{"compound": "Bi2ZnF12", "space_group": "P-1", "method": "r2SCAN+rVV10", "Cv (T = 50 K) [J/(mol K)]": 81, "Cv (T = 100 K) [J/(mol K)]": 174, "Cv (T = 200 K) [J/(mol K)]": 272, "Cv (T = 298 K) [J/(mol K)]": 315, "Cv (T = 600 K) [J/(mol K)]": 357, "Cv (T = 1000 K) [J/(mol K)]": 368}
{"compound": "Ga₂Mg₃Y", "space_group": "Immm", "method": "r2SCAN", "formation energy relative to the convex hull [meV atom⁻¹]": 41, "E_coh [eV atom⁻¹]": 2.83, "N(E_F) [per eV per atom]": 0.38, "band-structure Sommerfeld coefficient γ_band [mJ/(mol K²)]": 5.34, "mass per unit volume [g/cm3]": 3.84}
{"compound": "chalcopyrite AlCuS₂", "space_group": "I4̄2d", "method": "r2SCAN", "average atomic volume at 300 K [Å³ per atom]": 18.55, "theoretical density at a temperature of 300 K [g/cm3]": 3.46, "bulk modulus K_0 in the static approximation [GPa]": 88, "volumetric elastic modulus at 0 K [GPa]": 86, "volumetric elastic modulus at 300 K [GPa]": 85, "constant-pressure heat capacity at 300 K [J/(mol K)]": 87.2, "experimental value": "volume 18.57 Å³/atom (diffraction), density 3.45 g/cm³, bulk modulus 94 GPa (chalcopyrite)"}
{"compound": "In15GaSn4", "space_group": "P4/mmm", "method": "r2SCAN", "E_coh [eV atom⁻¹]": 2.53, "N(E_F) [per eV per atom]": 0.38, "band-structure Sommerfeld coefficient γ_band [mJ/(mol K²)]": 17.6, "mass per unit volume [g/cm3]": 7.21, "spin-orbit-corrected formation energy per atom [eV atom⁻¹]": 0.059}
{"compound": "a-Ti₀.₇₆Zn₀.₁₇Ta₀.₀₇O₁.₈₇", "method": "r2SCAN+rVV10", "remark": "a learned potential made the glass", "vibrational entropy (300 K) [k_B per atom]": 2.18, "zero-point vibrational energy (ZPVE) [meV atom⁻¹]": 72.5}
{"compound": "Fe₀.₇₆B₀.₂₄ metallic glass", "method": "r2SCAN", "remark": "a learned potential made the glass", "vibrational entropy (300 K) [k_B per atom]": 2.90, "zero-point vibrational energy (ZPVE) [meV atom⁻¹]": 51.4}
{"compound": "a-Ti₀.₉₂Nb₀.₀₈O₂.₀₄", "method": "r2SCAN+rVV10", "remark": "a learned potential made the glass", "vibrational entropy (300 K) [k_B per atom]": 2.07, "zero-point vibrational energy (ZPVE) [meV atom⁻¹]": 74.4}
{"compound": "GaGeLaPd₂(100) slab", "space_group": "P4/nmm", "system": "4.3 Å thick", "method": "PBEsol+DMFT", "electronic specific heat coefficient C_el/T [mJ/(mol K²)]": 8.240}